Within DFT (r2SCAN), MoHf$_2$ (space group #139) is found to have an E_above_hull of 87 meV per atom, an E$_{coh}$ of 6.11 eV per atom, a density of states at the Fermi level of 1.09 per eV per atom, a γ$_{band}$ of 7.71 mJ/(mol K²), a density ρ of 12.61 g/cm³ and a formation energy per atom including spin-orbit coupling of 0.000 eV per atom.

Within DFT (r2SCAN), SnNi$_2$Sc$_2$ (space group #127) is found to have a mean atomic volume V$_{at}$ (T = 300 K) of 17.04 Å³/atom, a density at room temperature of 6.35 g/cm³, a static-lattice bulk modulus of 111 GPa, an inverse compressibility at 0 K of 109 GPa, an inverse compressibility at room temperature of 106 GPa and a heat capacity C$_p$ at room temperature of 123.0 J/(mol K). As measured, it has a volume of 17.00 Å³/atom (diffraction).

Within DFT (r2SCAN), Ru$_3$NbHf$_2$ (space group #123) is found to have an E_above_hull of 34 meV per atom, an E$_{coh}$ of 6.99 eV per atom, a density of states at the Fermi level of 0.57 per eV per atom, a γ$_{band}$ of 7.98 mJ/(mol K²), a density ρ of 12.67 g/cm³ and a formation energy per atom including spin-orbit coupling of -0.652 eV per atom.

Pt$_3$PdCa$_2$Si$_4$ (space group #115) was studied in DFT (r2SCAN), where its E_above_hull equals 0.0 meV per atom, its E$_{coh}$ equals 5.38 eV per atom, its density of states at the Fermi level equals 0.41 per eV per atom, its γ$_{band}$ equals 9.7 mJ/(mol K²), its density ρ equals 8.45 g/cm³ and its formation energy per atom including spin-orbit coupling equals -0.974 eV per atom.

Within PBEsol+DMFT, RuI$_3$ (space group #193) (+4.5% [0001]/[1$\bar{1}$00] shear strain) is found to have a coefficient of the T-linear term in the electronic heat capacity of 14.768 mJ/(mol K²).

CaRu2Ga2C (space group P4/mmm) was studied in DFT (r2SCAN), where its E_above_hull equals 0.0 meV per atom, its E$_{coh}$ equals 5.04 eV per atom, its density of states at the Fermi level equals 0.22 per eV per atom, its γ$_{band}$ equals 3.18 mJ/(mol K²) and its density ρ equals 7.04 g/cm³.

Within DFT (r2SCAN), Sc$_2$Se (space group #164) is found to have an E_above_hull of 60 meV per atom, an E$_{coh}$ of 4.69 eV per atom, a density of states at the Fermi level of 0.74 per eV per atom, a γ$_{band}$ of 5.22 mJ/(mol K²) and a density ρ of 4.12 g/cm³.

Within DFT (r2SCAN), Pt$_3$PdLaB (space group #191) is found to have an E_above_hull of 0.0 meV per atom, an E$_{coh}$ of 6.08 eV per atom, a density of states at the Fermi level of 0.32 per eV per atom, a γ$_{band}$ of 4.50 mJ/(mol K²), a density ρ of 13.94 g/cm³ and a formation energy per atom including spin-orbit coupling of -0.850 eV per atom.

Within DFT (r2SCAN), CuGa2 with Au on 1 of 7 Cu sites is found to have a relative volume of formation of -7.55 %, a ΔH$_f$ of -0.0783 eV/atom and a decomposition energy (compound minus competing phases) of 0.021 eV/atom.

melt-quenched amorphous In-Zn-Si-Sn-O (cation ratio In:Zn:Si:Sn = 54:34:6:6) was studied in r2SCAN+rVV10 (remark: a learned potential made the glass), where its vibrational entropy at 300 K equals 2.67 k_B per atom and its zero-point energy (ZPE) equals 62.8 meV per atom.

ZrScCa$_2$As$_4$ (space group #10) was studied in DFT (r2SCAN), where its E_above_hull equals 45 meV per atom, its E$_{coh}$ equals 4.55 eV per atom, its density of states at the Fermi level equals 0.29 per eV per atom, its γ$_{band}$ equals 5.44 mJ/(mol K²) and its density ρ equals 4.61 g/cm³.

Fe$_2$W$_4$C (space group #227) was studied in DFT (r2SCAN), where its E_above_hull equals 107 meV per atom, its E$_{coh}$ equals 6.92 eV per atom, its density of states at the Fermi level equals 0.55 per eV per atom, its γ$_{band}$ equals 9.17 mJ/(mol K²), its density ρ equals 15.65 g/cm³ and its formation energy per atom including spin-orbit coupling equals 0.069 eV per atom.